Calculated properties

Q: What does DFT-r2SCAN give for SnPd7 (Fm-3m)?
A: The electric field gradient (EFG) Vzz at tin nuclei is 0.00 ×10²¹ V/m².

Task: estimate the DFT-r2SCAN result for ZrTiPd2Si2 (R3m) (+1.6% biaxial strain in the (11-20) plane).
Answer: calculated min. direct gap 1.284 eV

Q: What does DFT-r2SCAN give for CdHgTe2 (R3m)?
A: The λ (r2SCAN, 0.1 holes/atom) is 0.24, the logarithmic average phonon frequency ω_log at 0.1 holes per atom in r2SCAN is 5.1 meV, the superconducting Tc from an anisotropic r2SCAN calculation at a hole concentration of 0.1 per atom is 0.0 K and the r2SCAN-calculated critical temperature for superconductivity at a hole doping level of 0.1 per atom is 0.0 K.

Q: What does r2SCAN+rVV10 give for Au6PdCoMn (Cm) (remark: doubtful: it includes the strain energy of another functional's geometry)?
A: The ΔHf is -0.10 eV per atom.

Q: What does r2SCAN+U+rVV10 give for Mn3Cl7F (Cm)?
A: The electric field gradient (EFG) Vzz at fluorine nuclei is -4.92 ×10²¹ V/m² and the EFG asymmetry parameter η at the F site is 0.19.

Task: estimate the DFT-r2SCAN result for NiSc2As2 (P6_3/mmc).
Answer: 3d-projected local density of states at the Fermi level per eV per scandium atom 0.40, 3d-projected local density of states at the Fermi level per eV per nickel atom 0.22, 4s-projected local density of states at the Fermi level per eV per arsenic atom 0.001 and 4p-projected local density of states at the Fermi level per eV per arsenic atom 0.056

Task: estimate the SevenNet-0 (machine-learned potential) result for MoHfGe (Pnma) (+1% isotropic strain within the (010) plane).
Answer: V/N 17.4 Å³ per atom

Q: What does r2SCAN+U shifted to the HSE06 gap give for UCeO4 (R-3m)?
A: The ordinary index no at 589 nm (E ⊥ c) is 1.75 and the index of refraction along c at a wavelength of 589 nm is 1.00.

Q: What does r2SCAN+U give for the (11-20) surface plane of WCrF6 (R-3) (F termination above F and F, from the bulk band edges)?
A: The surface IP is 6.74 eV.

Task: estimate the r2SCAN with spin–orbit coupling result for hole transport in Al2InP3 (Cc).
Answer: Seebeck coefficient at 600 K and a carrier concentration of 1e+18 cm⁻³ 675 μV K⁻¹, Seebeck coefficient at 600 K and a carrier concentration of 1e+19 cm⁻³ 477 μV K⁻¹, Seebeck coefficient at 600 K and a carrier concentration of 1e+20 cm⁻³ 284 μV K⁻¹ and Seebeck coefficient at 600 K and a carrier concentration of 1e+21 cm⁻³ 113 μV K⁻¹

Task: estimate the PET-OMAD-S (machine-learned potential) result for Cu6AsN (Fm-3m) (remark: doubtful: the cell and its end members may not have kept one structure).
Answer: formation energy referenced to the Pm-3m phases of Cu3N and Cu3As 0.079 meV/atom

Task: estimate the r2SCAN+U result for CsK2V3F12 (P-1).
Answer: opposite-spin valence band edge below the VBM 3.09 eV and width of the fully spin-polarized energy window above the CBM 1.23 eV

Q: What does r2SCAN shifted to the HSE06 gap give for MnBaS3 (C2/c)?
A: The calculated absorption onset energy minus bandgap is 0.12 eV, the direct-transition absorption onset at α = 10 × 10⁴ cm⁻¹ is 1.73 eV, the absorption coefficient at 589 nm from direct transitions is 17 per μm and the ideal solar cell efficiency η (thickness L = 0.5 μm, direct absorption) is 25.2 %.

Q: What does DFT-HSE06 give for C13H12BF2N3 (P-1)?
A: The calculated smallest direct band-gap energy Eg,dir is 2.63 eV and the calculated band gap with SOC is 2.56 eV.

Task: estimate the DFT-r2SCAN result for the 119Sn Mössbauer effect in SnZnTi4C2 (P-6m2).
Answer: isomer shift (IS) at the Sn site relative to CaSnO3 or SnO2 2.04 mm/s, Sn Mössbauer ΔEQ 2.47 mm/s, electric field gradient (EFG) Vzz at tin nuclei -29.8 ×10²¹ V/m² and EFG asymmetry parameter η at the Sn site 0.00

Q: What does DFT-r2SCAN give for Ag8Cu4Sr (I4/mmm)?
A: The mean Bader basin volume V_Bader of Sr is 17.8 Å^3, the mean Bader basin volume V_Bader of Cu is 13.7 Å^3 and the mean Bader basin volume V_Bader of Ag is 18.5 Å^3.

Q: What does DFT-r2SCAN give for Sn4N5 (C2/m)?
A: The density ρ is 7.362 g/cm³, the mean nearest-neighbour distance is 2.184 angstrom, the unit cell dimension a is 10.92 angstrom, the b is 3.255 angstrom, the c-axis lattice parameter is 8.245 angstrom and the conventional-cell β is 123.0 deg.

Task: estimate the rev-vdW-DF2 result for TaMn2 (P63/mmc).
Answer: ΔHf -0.27 eV per atom
In experiments on TaMn2 (P63/mmc), the formation enthalpy is -43.51 kJ/mol, or -0.1503 eV/atom (C14 Laves, MgZn2-type, high-temperature direct synthesis calorimetry).

Q: What does DFT-r2SCAN give for CrBiPbO4 (P4_2/m)?
A: The bulk modulus B0 is 73 GPa.

Q: What does a test of r2SCAN's magnetic order (no splitting calculated) give for RuO(PO4) (C2/c) (remark: not an altermagnet)?
A: The average altermagnetic spin splitting (HSE06) is 0.000 eV.

Q: What does DFT-r2SCAN give for PdRhMg4Ge2 (P-6m2)?
A: The lightness (L*) is 78, the a* value is -1, the CIELAB b* (+ yellow, − blue) is 6 and the chroma C* is 6.

Q: What does DFT-HSE06 give for the sulfur self-interstitial in DyRbS2 (R-3m) (remark: 4f levels left out)?
A: The trap level Et − Ev (+2/0) is 0.47 eV, the trap depth Ec − Et (+2/0) is 2.72 eV, the trap level Et − Ev (0/-2) is 3.05 eV and the trap depth Ec − Et (0/-2) is 0.14 eV.

Q: What does DFT-r2SCAN give for Al3AuZr3Si2 (P-62m)?
A: The electric field gradient (EFG) Vzz at zirconium nuclei is 1.04 ×10²¹ V/m², the magnitude of the Zr quadrupole coupling constant is 4.43 MHz, the highest nuclear quadrupole resonance frequency of zirconium is 1.33 MHz, the electric field gradient (EFG) Vzz at aluminum nuclei is -0.88 ×10²¹ V/m² and the EFG asymmetry parameter η at the Al site is 0.42.

Task: estimate the r2SCAN+rVV10 result for BeNaRbCl4 (P2_1/m).
Answer: electron DOS effective mass 0.42 m_0, NC (300 K) 6.9e+18 cm^-3, gap to the next-higher conduction band 1.45 eV, effective hole mass 3.9 m_0, hole density-of-states effective mass 5.9 m_0 and Nv at 300 K 3.6e+20 cm^-3

Task: estimate the DFT-HSE06 result for AgSrO2 (C2/m).
Answer: calculated smallest direct band-gap energy Eg,dir 1.64 eV and calculated band gap with SOC 1.54 eV

Task: estimate the DFT-r2SCAN result for ZnMg2BN3 (P6_3/mmc).
Answer: vibrational contribution to the free energy at 50 K 86 meV/atom, vibrational contribution to the free energy at 100 K 85 meV/atom, vibrational contribution to the free energy at 200 K 78 meV/atom, vibrational contribution to the free energy at 298 K 65 meV/atom, vibrational contribution to the free energy at 600 K -9 meV/atom and vibrational contribution to the free energy at 1000 K -159 meV/atom

Q: What does PET-OMAD-S (machine-learned potential) give for AlIn3As4 (P3m1) (+1.5% biaxial strain parallel to (0001), zero out-of-plane strain) (remark: without LO-TO splitting)?
A: The ω_max(Γ) is 331 cm⁻¹.

Q: What does TM give for Ni2PdPt2Fe2 (C2/m)?
A: The magnetic moment is 1.19 μ_B/atom.

Q: What does r2SCAN with HSE06 band edges give for a vacancy on the oxygen sublattice in ZrHfO4 (P-4m2) (Wyckoff position 2g (0, 0.5, 0.2)) (remark: further charges may be stable)?
A: The trap level Et − Ev (+2/0) is 4.61 eV and the trap depth Ec − Et (+2/0) is 1.35 eV.

Task: estimate the r2SCAN+rVV10 result for AlInS2 (C2/m).
Answer: elastic constant C11 54.3 GPa, elastic constant C12 13.9 GPa, elastic constant C13 21.0 GPa, elastic constant C22 28.6 GPa, elastic constant C23 9.6 GPa and elastic constant C33 84.4 GPa

Task: estimate the DFT-r2SCAN result for FeY2Si2 (Immm).
Answer: mean Bader charge on yttrium atoms 1.57 e, mean Bader charge on iron atoms -0.53 e and mean Bader charge on silicon atoms -1.31 e

Q: What does AM05 give for Co3PtZr2Si4 (P-4m2)?
A: The mean density of states in a window of roughly ±0.2 eV centred on EF is 0.490 states/eV per atom.